Computed values

With PBEsol, we obtain for β-silver iodide a computed band gap of 1.23 eV. Experiment gives AgI (P63mc) a band gap of 2.8 eV.
Calculations on Sr4Fe4O11 in Pmm2 with r2SCAN yield a largest atomic moment of 3.65 μB, a magnetisation of 0.00 T and a lead of parallel spins over the best other order of -175 meV per magnetic atom. Measurements on Sr4Fe4O11 (orthorhombic oxygen-vacancy-ordered perovskite, Cmmm) find an ordered moment of 3.55 μB (powder, for Fe, neutron diffraction).
With PBE, we obtain for PtIn2 in Fm-3m a density of states within about 0.2 eV of the Fermi level of 0.378 states/eV per atom and a mean Fermi velocity of 11.36 10⁵ m/s.
Calculations on YPd2Si2 in I4/mmm with PBEsol yield a density of 7.144 g/cm³, a mean distance to the nearest neighbour of 2.525 Å, a lattice constant a of 4.096 Å, a lattice constant c of 9.917 Å and a mean distance from the Y site to its 16 nearest neighbours of 3.168 Å. Experiment gives it a = 4.128, c = 9.857 Å (powder, X-ray diffraction).
Calculations on Ag2In2GeSe6 in Cc with r²SCAN+rVV10 yield an energy of formation of -0.45 eV per atom.
Calculations on PaIr3 in Pm-3m with PBEsol, fully quasi-harmonic yield a mean linear thermal expansion at 300 K in the full quasi-harmonic approximation by PBEsol of 6.5 10⁻⁶/K.
With r²SCAN+rVV10, we obtain for thallium(III) phosphate in I-4 a density of 5.79 g/cm³, an energy above competing phases of 105 meV/atom and a cohesive energy of 4.59 eV/atom.
With GW (G₀W₀@LDA), we obtain for tetragonal perovskite PTO (-3% (001) biaxial strain) a computed band gap of 3.37 eV.
With MACE-MPA-0+D3(BJ) (machine-learned potential), we obtain for a sheet of ordered GaTe0.5Se0.5 in P3m1 (3 layers thick) a cleavage energy of 0.37 J/m².
Calculations on ScAs2P3 in P21/m (gap: G0W0, wavelength: 1064, thickness: 500) with r²SCAN with independent particles and G0W0's gap, where absorption reaches 1 per μm (remark: by direct transitions alone, 0.60 eV above the indirect gap) yield a photon energy at which absorption reaches 1 per μm of 1.10 eV.
With LDA, we obtain for ordered Sn0.5Ge0.25Si0.25 in P-4m2 (+2% uniaxial deformation along [001]) an energy relative to the unstrained cell of 2.570 meV/atom and a uniaxial stress, positive in tension of 1.578 GPa.
Calculations on TiO2 in P-3m1 with r²SCAN+rVV10 yield a volume of 11.5 Å³ per atom. In the lab, TiO2 (P42/mnm) shows a volume of 10.38 Å³/atom (diffraction).
With PBE, we obtain for LuAlN2 in P4/mmm (fixed ScAlN2 cell) a shear modulus (Hill average) of 204.8 GPa, a Young's modulus (Hill average) of 499.5 GPa, an elastic constant C11 of 573.3 GPa, an elastic constant C12 of 182.6 GPa and an elastic constant C13 of 144.3 GPa.
With r²SCAN+U+rVV10, we obtain for Mn2RuBr7 in C2/m a net moment of 0.00 μB per atom.
Calculations on ordered Mg0.5Zn0.5O in P3m1 (P3m1 ordering, 17% unlike pairs) with HSE06@PBE yield a computed band gap of 3.12 eV. Experiment gives Mg0.5Zn0.5O (alloy) a band gap of 4.5 eV (film).
Calculations on platinum in Fm-3m (under an applied pressure of 10 GPa) with WC yield a computed band gap of 0.00 eV. Experimentally, Pt (Fm-3m) at ambient pressure has a band gap of 0 eV (a metal, no gap).